Simulation summary

| compound | space group | case | experimental value | theory | remark | result |
|---|---|---|---|---|---|---|
| Mg2Y | I4/mmm | - | Mg2Y (P63/mmc): formation enthalpy -36.01 kJ/mol, or -0.1244 eV/atom (calorimetry) | r2SCAN meta-GGA | - | E_form -0.1 eV/atom |
| FeNi₃ (110)/InGaAs₂ (112) [zincblende (110)] Schottky contact | - | - | - | r2SCAN+rVV10 with HSE06 band edges | this method failed a lab check: a barrier's change between two metals on one substrate | Schottky barrier Φn -0.02 eV; Schottky barrier Φp 0.58 eV |
| N3 Ti4 | Cmmm | - | - | r2SCAN meta-GGA | - | intrinsic resistivity at 300 K 30 uOhm cm |
| LaAg4Zn | Cmmm | - | - | MACE-MPA-0 (machine-learned potential) | - | bulk modulus B0 68 GPa |
| CuCdGaS3 | Cm | electrons | - | HSE06+SOC | - | maximum PF/τ at 300 K 1.7 ×10¹⁰ W/(m K² s); maximum PF/τ at 600 K 4.6 ×10¹⁰ W/(m K² s); maximum PF/τ at 900 K 8.3 ×10¹⁰ W/(m K² s) |
| La2 Sr1 | - | film, in (110) orientation,, approximately 8 Å thick, with Ca on the outermost Sr sites | - | HSE06 hybrid DFT | - | density of states N(E) averaged over approximately EF ± 0.2 eV 1.117 states/eV per atom |
| amorphous HfAl2O5 | - | interstitial O, mean over sites | - | HSE06 hybrid DFT | this method failed its lab check; a learned potential made the glass | effective U for charge state -1 -0.55 eV |
| BiAsO3 | P21/c | at 300 K | - | r2SCAN+rVV10 | - | lattice contribution to the thermal conductivity 2.0 W/(m K); lattice thermal conductivity κl in the absence of isotopic disorder 2.0 W/(m K); κ_lat (grain size 100 nm) 1.6 W/(m K); lattice thermal diffusivity (D_lat) 0.91 mm²/s; CV per unit volume 2.22 MJ/(m³ K); heat-capacity-weighted anharmonic linewidth (% of frequency) 3.0 |
| Au1 I2 Tl1 | C2/m | - | - | GGA-PBEsol | - | lowest optical phonon frequency at Γ (imaginary shown as negative) 27.56 cm-1; average high-frequency dielectric constant 6.549; n∞ (orientational average) 2.559 |
| Co1 Fe2 Se4 | Cm | - | - | r2SCAN meta-GGA | - | fractional change in magnetic moment per fractional change in volume 0.79; bulk modulus B 66.2 GPa |
| WMnAl2 | P4mm | - | - | r2SCAN meta-GGA | metallic, and in good metals electrons carry most of the heat | bulk/shear modulus ratio 1.48; longitudinal wave speed cL 6.42 km s⁻¹; transverse elastic wave velocity vt 3.83 km s⁻¹; average sound velocity 4.24 km s⁻¹; TD 529 K; minimum lattice thermal conductivity κ_min 1.4 W/(m K) |
| Cu1 F6 Mo1 | P1̄ | (011)-oriented surface, terminated by a half layer of Cu over F | - | r2SCAN+U | - | offset of occupied surface levels above the VB edge 0.32 eV; mean in-plane tensile surface stress -0.2 N/m |
| orthorhombic ZnSnN₂ | Pna2₁ | - | - | r2SCAN meta-GGA | - | lattice thermal conductivity along the most conductive direction at 300 K (BTE, r2SCAN) 46.81 W/(m K) |
| Ce1 I2 O1 | R3m | - | - | r2SCAN+rVV10 | - | hull distance 30 meV/atom; cohesive energy Ec 4.74 eV/atom; ρ_calc 6.24 g/cm3; heat of formation with spin-orbit effects included -2.218 eV/atom |
| rock-salt LuSe | Fm-3m | - | - | r2SCAN meta-GGA | - | Bader partial charge averaged over Lu sites 1.65 e; Bader partial charge averaged over Se sites -1.65 e |
| MoFe₂ Laves phase | P6₃/mmc | (0001)-oriented surface, terminated by Fe over Mo | - | r2SCAN meta-GGA | - | work function Φ 3.6 eV |
| Ga1 P1 Pt5 | P4/mmm | - | - | GGA-PBEsol | - | V/N 15 Å^3/atom |
| HfTi2B6 | P6/mmm | on the lattice of HfZr2B6 | - | HSE12 | - | calculated VBM–CBM gap 0.0 eV |
| Ca1 N3 Ti2 | P3̄m1 | - | - | GGA-PBEsol | - | bulk modulus B0 223 GPa |
| (NH₄)₂C₄O₄ | P2₁/c | - | - | r2SCAN+rVV10 | - | electron DOS effective mass 9.9 m₀; Nc at 300 K 7.8e+20 cm⁻³; energy separation to the next conduction band 0.00 eV; mh* 6.8 m₀; hole DOS effective mass 8.4 m₀; 300 K effective density of valence-band states NV 6.1e+20 cm⁻³ |
| Sc5MgAl4 | P4/mmm | - | - | r2SCAN meta-GGA | - | C11 94.3 GPa; C12 64.4 GPa; C13 64.5 GPa; C33 91.0 GPa; C44 90.7 GPa; C66 84.6 GPa |
| Co₂MnAl (110)/ZnSnP₂ (110) Schottky contact | - | - | - | r2SCAN+rVV10 with HSE06 band edges | this method failed a lab check: a barrier's change between two metals on one substrate | Schottky barrier Φn 0.71 eV; Schottky barrier Φp 1.00 eV |
| Cs2 Mg1 S2 | Ibam | - | - | first-order quasi-harmonic phonons in HSE06 (with r2SCAN's k-mesh correction) | - | degree of cancellation of the positive part of the thermal expansion by negative-γ phonon modes at 300 K with the HSE06 hybrid functional 0.00 % |
| Ag4 Al3 | Immm | under biaxial strain of -1% in the (001) plane | - | EAM (force field) | doubtful: it relaxed to a cell whose proportions differ from the given one's by over 8% | V/N 17 Å^3/atom |
| Co1 Fe1 Ru4 Sc6 | P4/mmm | 1/1 superlattice | - | GGA-PBEsol | - | V/N 16 Å^3/atom |
| C6H6O5S | P21/c | - | - | r2SCAN+rVV10 shifted to the HSE06 gap | - | direct absorption onset at α = 1 μm⁻¹ 3.98 eV; calculated onset energy in excess of the band gap Eg 0.10 eV; direct absorption onset at α = 10 μm⁻¹ 4.14 eV; α_direct at λ = 589 nm 0.00 per μm; ideal solar cell efficiency for a 0.5 μm thick absorber with direct absorption only 0.0 % |
| ThCr2Si2-type LaCo₂P₂ | - | (101)-oriented surface, terminated by P over Co | - | r2SCAN meta-GGA | - | work function Φ 4.5 eV |
| Ba2 La1 O6 Ta1 | C2/m | - | - | DFT-LDA | - | E_form -3.5 eV/atom |
| geikielite (MgTiO₃) | R3̄ | n-type carriers | - | r2SCAN+SOC | The electrons are so heavy that they may hop rather than move in bands, which the calculation assumes | Seebeck coefficient (1e+18 cm⁻³ doping, 600 K) -876 μV/K; Seebeck coefficient (1e+19 cm⁻³ doping, 600 K) -678 μV/K; Seebeck coefficient (1e+20 cm⁻³ doping, 600 K) -480 μV/K; Seebeck coefficient (1e+21 cm⁻³ doping, 600 K) -281 μV/K |
| Al1 As8 In7 | P2₁3 | - | - | r2SCAN+rVV10 | - | net magnetization 0.0 μB per atom |
| Ga2 Ge1 Mg1 | P4/mmm | - | - | GGA-PBEsol | - | bulk modulus B0 60 GPa |
| Au7 Ge4 Y3 | C2/m | - | - | r2SCAN meta-GGA | - | per-atom electron population of the occupied Ge(4p) states 3.2; EF-referenced center of mass of the occupied Ge 4p partial DOS -3.56 eV |